DFT results

Compound; Symmetry; Case; Method; Remark; Result; expt.
tetragonal intermetallic Ag2Zn; I4/mmm, #139; -; r²SCAN; -; mean atomic volume 16.1 Å³ per atom; -
orthorhombic Ag2AuPS4; Fmm2, #42; -; r²SCAN; -; "occupation n_4d per Ag atom 9.8; barycentre of the filled part of the Ag 4d band referenced to the valence band edge Ev -3.30 eV; occupation n_5d per Au atom 9.6; barycentre of the filled part of the Au 5d band referenced to the valence band edge Ev -3.19 eV; occupation n_3p per P atom 2.8; occupation n_3p per S atom 4.7"; -
NaScSi2O6; C2/c; (11-1) surface; r²SCAN; -; γ_surf 1.01 J/m2; -
MgSb2O4; P42/mbc; Li on Mg's site, in the growth that favours it most; r2SCAN with HSE06 band edges; further charges may be stable; "defect formation energy at the valence band maximum (q = 0) 1.78 eV; defect formation energy at the valence band maximum (q = -1) 2.55 eV"; -
monoclinic manganese niobium selenide MnNb2Se4(1 0 0); C2/m, #12; terminated by half a layer of Mn, with Se beneath; r²SCAN; -; γ_surf 0.57 J/m2; -
monoclinic rhodium(III) iodide; C2/m, #12; -; r2SCAN+rVV10; -; "C44 6.5 GPa; C55 7.6 GPa; C66 20.6 GPa; C15 -0.3 GPa; C25 -0.9 GPa; C35 -0.5 GPa"; -
tetragonal titanium germanide Ti3Ge; I-4, #82; double counting: fixed, bands: r2scan, kelvin: 600; r2SCAN+DMFT at 600 K with a fixed double counting; -; proportion of states on the magnetic ions at the poorer edge of the DMFT band gap, defined as 0 if the gap is absent or set by a broad band 0.00 %; -
L1₂-ordered Pt3Ag; -; -1% [110] uniaxial strain; r²SCAN; -; mean atomic volume 15.6 Å³ per atom; unstrained Pt3Ag (Pm-3m): volume = 14.83 Å³/atom (diffraction)
triclinic calcium zinc molybdenum oxide Ca5Zn7Mo6O30; P1, #1; -; r²SCAN; -; "electron polaron level below the CBM 1.79 eV; stabilization energy due to electron self-trapping 0.84 eV; energy gain from electron self-localization on a metal or metalloid atom 0.84 eV"; -
low-temperature 4H-strontium manganite; -; -; r2SCAN+U; has imaginary modes; maximum phonon wavenumber 816 1/cm; -
LiInSiO4 olivine; -; -; r²SCAN; -; "RMS atomic displacement (Si, a axis, 298 K) 0.063 angstrom; RMS atomic displacement (Si, b axis, 298 K) 0.067 angstrom; rms thermal displacement of Si atoms parallel to c at 298 K 0.062 angstrom; RMS atomic displacement (O, a axis, 298 K) 0.080 angstrom; RMS atomic displacement (O, b axis, 298 K) 0.085 angstrom; rms thermal displacement of O atoms parallel to c at 298 K 0.077 angstrom"; -
orthorhombic intermetallic Hf6CrRu5; Immm, #71; -; r²SCAN; -; "worst-axis ρ0λ 27.2 ×10⁻¹⁶ Ω m²; transport spin polarization Pt 18 %"; -